DFT results

BiInSe3 in R3m, no. 160 by DFT-HSE06 => computed bandgap 1.22 eV [experiment: BiInSe3 (alloy, R-3m): band gap = 0.85 eV (film, optical)]
MnNi9Al2 in P4/mmm by DFT-r2SCAN => plasma energy 4.21 eV, square root of the mean-square Fermi velocity 3.64 ×10⁵ m/s, ρ_0 × λ 11.7 ×10⁻¹⁶ Ω m², plasma frequency along the direction where it is lowest 3.79 eV, ω_p,max 4.41 eV, resistivity–mean free path product along the best axis 10.7 ×10⁻¹⁶ Ω m²
Na3RuH7 in P42/mnm, no. 136, holes by r2SCAN+SOC (remark: The holes are so heavy that they may hop rather than move in bands, which the calculation assumes) => Seebeck coefficient at 600 K and a carrier concentration of 1e+18 cm⁻³ 882 μV K⁻¹, Seebeck coefficient at 600 K and a carrier concentration of 1e+19 cm⁻³ 684 μV K⁻¹, Seebeck coefficient at 600 K and a carrier concentration of 1e+20 cm⁻³ 486 μV K⁻¹, Seebeck coefficient at 600 K and a carrier concentration of 1e+21 cm⁻³ 286 μV K⁻¹
K2NaUCl6 in P21/c, no. 14 by r2SCAN+U shifted to the HSE06 gap => n(0) 1.67, optical permittivity ε_opt 2.78, real refractive index (589 nm) 1.70, birefringence Δn at long wavelengths 0.005, birefringence Δn at 589 nm 0.005, reciprocal dispersive power 21
beta-sodium disulfide, electrons by HSE06+SOC => Seebeck coefficient at 600 K and a carrier concentration of 1e+18 cm⁻³ -510 μV K⁻¹, Seebeck coefficient at 600 K and a carrier concentration of 1e+19 cm⁻³ -314 μV K⁻¹, Seebeck coefficient at 600 K and a carrier concentration of 1e+20 cm⁻³ -138 μV K⁻¹
cesium molybdenyl iodate (CsMoO3(IO3)) in Pna21, no. 33 by DFT-r2SCAN (remark: signs depend on the cell's orientation) => second-order non-linear optical coefficient d33 -12.7 pm/V, second-order non-linear optical coefficient d32 -4.32 pm/V, second-order non-linear optical coefficient d31 -1.48 pm/V
ScAuIn, (11-20) film, about 9 Å thick, with Mg for the outermost In by DFT-HSE06 => work function 4.17 eV
Sr3RhTi2O9 in P-3m1 by DFT-r2SCAN => n(Rh 4d) per atom summed over filled states 6.9, Rh 4d-band center vs. E_F (occupied states) -3.77 eV, n(Ti 3d) per atom summed over filled states 2.0, Ti 3d-band center vs. E_F (occupied states) -4.20 eV, n(O 2p) per atom summed over filled states 5.0, O 2p-band center vs. E_F (occupied states) -3.30 eV